Calculated properties

With r²SCAN, we obtain for BiThSb (I4/mmm, #139) a volume per atom of 31.3 Å³/atom.
Calculations on Mn2BeO4 (Pnma, #62) with HSE yield an E_f of -2.15 eV/atom.
With r²SCAN, for one domain at 0 K, we obtain for NbNa3O4 (Pmn21, #31) a magnitude of d33 along [001] of 50.0 pC/N.
With r²SCAN+U, we obtain for Mn2SrO3 (Immm, #71) a net magnetic moment μ of 0.00 Bohr magnetons per atom.
With r²SCAN, we obtain for Mn3SbN (P-4m2, #115) a volume per atom of 14.9 Å³/atom.
With GGA-PBEsol, we obtain for ZrNi2Si2 (I4/mmm) an average DOS within approximately ±0.2 eV of the Fermi level of 0.583 states/eV per atom, a Hill-averaged shear modulus GH of 88.16 GPa, an aggregate Young's modulus Y (VRH) of 228.3 GPa, an elastic stiffness constant C11 of 278.0 GPa, an elastic stiffness constant C12 of 112.5 GPa and an elastic stiffness constant C13 of 150.2 GPa.
With PBE0, we obtain for ordered Ga0.5Al0.5N (R3m, #160) a computed bandgap of 4.75 eV.
With GGA-PBE, we obtain for the (105) face of AlIr2B2 (I4/mmm, #139) a work function φ of 5.15 eV.
With r²SCAN, we obtain for HfScGe4 (Amm2, #38) a density ρ of 7.89 g/cm3, a decomposition energy (negative if stable) of -6 meV/atom, a crystal binding energy relative to isolated atoms of 4.86 eV/atom and a density of states at the Fermi level of 0.26 per eV per atom.
With GGA-PBE, we obtain for AgIr3 (P4/mmm, #123) an average DOS within approximately ±0.2 eV of the Fermi level of 0.749 states/eV per atom and a mean carrier speed at the Fermi energy of 5.159 10⁵ m/s.
With r²SCAN, we obtain for Cd2Sm (P6/mmm, #191) an E_f of -0.40 eV/atom.
With GGA-PBE, we obtain for PdCs2Sb2 (Cmcm, #63) a density ρ of 4.97 g/cm3, a decomposition energy (negative if stable) of -58 meV/atom and a crystal binding energy relative to isolated atoms of 2.62 eV/atom.
Calculations on RbGeI3 (Pna21) with r²SCAN+rVV10 yield a net magnetic moment μ of 0.00 Bohr magnetons per atom.
With PBEsol+DMFT at 600 K with a fixed double counting, paramagnetic, we obtain for Co6H (C2/m, #12) (double counting: fixed, kelvin: 600) a paramagnetic DMFT band gap of 0.0 eV, a correlation-induced mass enhancement calculated with DMFT of 2.1, a DMFT Sommerfeld coefficient Cel/T per formula unit of 85.1 mJ/(mol K²), a DMFT long-time local moment along one axis in the paramagnetic state, maximum over sites of 0.8 μ_B and a maximum root-mean-square z component of the instantaneous local moment in DMFT of 1.62 μ_B.
With r²SCAN, we obtain for AuBa2LiO4 (P4/mmm, #123) a computed bandgap of 1.49 eV.
Calculations on VMgLiF7 (C2221, #20) with r²SCAN+U yield an E_f of -3.29 eV/atom.
Calculations on NaPb2Sn (P4/mmm) with GGA-PBE yield a density ρ of 7.90 g/cm3, a decomposition energy (negative if stable) of 5 meV/atom, a crystal binding energy relative to isolated atoms of 2.64 eV/atom and a density of states at the Fermi level of 0.57 per eV per atom.
With PET-OMat-S (machine-learned potential), we obtain for the (11-20) surface of GaAl3Sb4 (R3m) (8.7 Å film) a surface energy σ of 0.52 J m-2.
With r²SCAN, we obtain for rutile-type RuO2 a site magnetic moment (max.) of 0.75 μ_B, a saturation magnetization of 0.00 T and a lowest energy among non-FM spin configurations, referenced to FM of -31 meV per magnetic atom.
Calculations on Ir2PtRh (P4/mmm, #123) with GGA-PBEsol yield an average DOS within approximately ±0.2 eV of the Fermi level of 1.194 states/eV per atom and a mean carrier speed at the Fermi energy of 4.275 10⁵ m/s.
With DD-r²SCANH, we obtain for AlSiP3 (Pnma, #62) a computed bandgap of 0.88 eV.
With Boltzmann equation in r²SCAN+rVV10, with Cl's mass set to 79.9, we obtain for TbOCl (R-3m, #166) (temperature: 300, mass of: Cl, mass: 79.9) a r2SCAN Boltzmann-transport lattice thermal conductivity κ_lat at 300 K, averaged over x, y and z, with the mass of one element artificially changed of 11.72 W/m-K, a lattice thermal conductivity along the most conductive direction at 300 K (BTE, r2SCAN, atomic mass of one element changed) of 16.76 W/m-K, a r2SCAN BTE phonon thermal conductivity κph in the direction of poorest heat conduction at 300 K, with one element assigned a different mass of 1.63 W/m-K, a ratio of κph along the most conductive direction to that along the least conductive at 300 K with one element assigned a different mass (Boltzmann transport, r²SCAN meta-GGA) of 10.28, an isotopically pure average lattice thermal conductivity at 300 K (r2SCAN, BTE, one element's mass changed) of 12.33 W/m-K and a mean phonon Γ/ω at 300 K (r2SCAN BTE, atomic mass of one species altered) of 0.9 %.
With r²SCAN, we obtain for PtLaSb (F-43m, #216) a density ρ of 9.47 g/cm3, a decomposition energy (negative if stable) of 43 meV/atom and a crystal binding energy relative to isolated atoms of 5.35 eV/atom.
With r²SCAN, we obtain for IrGdH2 (Cmcm, #63) (remark: the magnetic order is undecided) a site magnetic moment (max.) of 6.89 μ_B, a saturation magnetization of 0.00 T, an absolute spin polarisation at the Fermi level of 0.0 % and a lowest energy among non-FM spin configurations, referenced to FM of -4 meV per magnetic atom.
Calculations on NaW2O6F (Cc) with r²SCAN, of the electrons alone, at long wavelengths yield an index of refraction (n) of 2.169 and a Δn of 0.077.
Calculations on B2NAs (P-4m2, #115) with GFN1-xTB (tight binding) yield a volume per atom of 9.6 Å³/atom.
With revTPSS, we obtain for CrB-type CaSi (Cmcm) an average DOS within approximately ±0.2 eV of the Fermi level of 0.453 states/eV per atom.
Calculations on GaAlP2 (P3m1) with GGA-PBEsol yield an elastic stiffness constant C33 of 180.4 GPa, an elastic stiffness constant C44 of 38.60 GPa, a Poisson's ratio (Voigt–Reuss–Hill average) of 0.265, a hardness (Vickers, empirical estimate) of 7.214 GPa, a longitudinal wave speed cL in a polycrystal of 6.782 km s⁻¹ and a transverse wave speed cT in a polycrystalline solid of 3.837 km s⁻¹.
With HSE06@PBE, we obtain for zinc-blende BeS (under an applied pressure of 12 GPa) a computed minimum direct energy gap of 6.809 eV.
Calculations on body-centered cubic Mo (under an applied pressure of 7.5 GPa) with r²SCAN yield a volume per atom of 15.2 Å³/atom. In experiments on Mo (Im-3m) at ambient pressure, the volume is 15.57 Å³/atom (diffraction).
Calculations on TiMoN (I-4m2) with PW91 yield an average DOS within approximately ±0.2 eV of the Fermi level of 0.516 states/eV per atom.
Calculations on H3F6N (P1, #1) with BSE on r²SCAN yield a N K-edge linear dichroism of 17.581 Mb and a Bethe-Salpeter exciton binding energy Eb of the first N 1s absorption peak of 9.5 eV.